Simulation summary

Crystal  Space group  Case  Method  Remark  Result  lab value
trigonal MgRbSbCl₆  P312  -  r2SCAN  -  D_calc 2.578 g/cm³; average distance from each atom to its closest neighbor 2.622 angstrom; lattice parameter a 6.738 angstrom; unit-cell edge length c 7.276 angstrom; average distance from the Cl site to its 2 nearest neighbors 2.593 angstrom  -
orthorhombic PbZnKRb  Amm2  -  r2SCAN  -  electron effective mass along [100] 0.35 m_0; b-axis electron effective mass 0.39 m_0; electron effective mass along the c axis 1.1 m_0  -
ZrRhPdGa  F-43m  -  r2SCAN  -  Ga 4s electron count per atom (filled states) 1.2; EF-referenced center of mass of the occupied Ga 4s partial DOS -7.25 eV; Ga 4p electron count per atom (filled states) 2.4; EF-referenced center of mass of the occupied Ga 4p partial DOS -3.44 eV  -
Na3Sr3BiSb2  P-62m  -  r2SCAN shifted to the HSE06 gap + spin-orbit coupling  -  calculated absorption threshold measured from the band-gap energy 0.38 eV; photon energy at which the direct absorption coefficient reaches 10 μm⁻¹ 1.94 eV; direct contribution to the absorption coefficient at 589 nm 14 per μm; photovoltaic efficiency limit of a 0.5 μm film from direct optical transitions 23.5 %  -
InNbF6  Fm-3m  -  r2SCAN  -  main component Vzz of the EFG tensor at In 0.00 ×10²¹ V/m²; main component Vzz of the EFG tensor at Nb 0.00 ×10²¹ V/m²; main component Vzz of the EFG tensor at F 4.39 ×10²¹ V/m²; asymmetry parameter of the electric field gradient at F 0.00  -
Sr-hardystonite (ZnSr₂Si₂O₇)  -  N atom occupying an O lattice site (N_O), crystallographic site 2c, frac. coords. [0, 0.5, 0.84]  r2SCAN with HSE06 band edges  further charges may be stable  zero-phonon line energy E_ZPL for capture of an electron by the defect with charge 0 3.66 eV  -
tetragonal Ga₈Fe₄Ca  I4/mmm  -  r2SCAN  -  DOS at the Fermi level 0.47 per eV per atom  -
orthorhombic CdSeO₃·H₂O  Pnma  -  r2SCAN+rVV10  -  volume 11.8 Å3/atom  volume = 12.27 Å³/atom (293 K, diffraction)
orthorhombic Cu₁₀CaBa  Pmmm  -  r2SCAN  -  Ba 5p electron count per atom (filled states) 6.0; EF-referenced center of mass of the occupied Ba 5p partial DOS -13.56 eV; Cu 3d electron count per atom (filled states) 9.8; EF-referenced center of mass of the occupied Cu 3d partial DOS -3.10 eV  -
orthorhombic As₂Se₅  Fdd2  -  HSE06  -  calculated widest band gap in the vicinity of the Fermi level 2.746 eV; calculated energy gap between occupied and unoccupied states 2.746 eV  -
orthorhombic ScSbTe₃  Pnma  Sc vacancy (V_Sc)  r2SCAN+rVV10 with HSE06 band edges  -  transition level (+/-) above Ev 0.29 eV; transition level (+/-) below Ec 0.86 eV; transition level (-/3-) above Ev 0.54 eV; transition level (-/3-) below Ec 0.61 eV  -
cubic Ni₃Hf₃As₄  I4̄3d  -  r2SCAN  -  E_above_hull 0.0 meV atom⁻¹; E_coh per atom 5.30 eV per atom; D_calc 10.62 g/cm³; formation energy with SOC -0.848 eV per atom  -
orthorhombic TlK₄F₅  Immm  -  r2SCAN  -  volume 19.4 Å3/atom  -
triclinic CrMgO₃  P1̄  -  r2SCAN + spin-orbit coupling  -  total spin magnetisation (μ₀M_spin) 0.48 T  -
monoclinic Li₃SbO₄  P2/c  Sb self-interstitial (Sbᵢ), in the growth limit that most favours this defect  r2SCAN with HSE06 band edges  further charges may be stable  midgap formation energy 2.59 eV  -
orthorhombic Mo₅AlTi  Fmm2  at p = 1.5 GPa  HSE06  -  volume 15.3 Å3/atom  -
HfTiSe3  C2/m  -  r2SCAN+rVV10  -  maximum local magnetic moment 1.16 μ_B; magnetisation μ0M 0.00 T; absolute DOS spin polarization at EF 57 %; energy advantage of parallel spin alignment over the best alternative arrangement -20 meV per magnetic atom  -
monoclinic Mo₂SSeTe₂  C2/m  freestanding sheet, 1L nanosheet  HSE06+D3  -  cleaving energy 0.35 J/m^2  -
cubic La₃Te₄  I4̄3d  (100) surface plane, 2 Te termination above 2 La  r2SCAN+rVV10  -  E_vac − EF 3.40 eV  -
TiV2CN2  P63/mmc  -  r2SCAN  -  volume 9.0 Å3/atom  -
orthorhombic perovskite HfSrO₃  Pnma  -  r2SCAN  -  volume 13.7 Å3/atom  -
cubic SnCuRhSc  F4̄3m  -  r2SCAN  -  Bader volume averaged over Sc sites 10.4 Å³; Bader volume averaged over Rh sites 21.0 Å³; Bader volume averaged over Cu sites 14.7 Å³; Bader volume averaged over Sn sites 19.5 Å³  -
LaY2LuO6  P3m1  -1.5% biaxial strain in the (0001) plane  LDA  -  volume 13.2 Å3/atom  -
copper containing dissolved cobalt at 550 kelvin  -  -  r2SCAN  -  grain-boundary segregation free energy ΔG_seg -0.066 eV; solute segregation energy at the strongest trapping site -0.074 eV; change in crystal volume due to one solute atom 0.419 Å³  -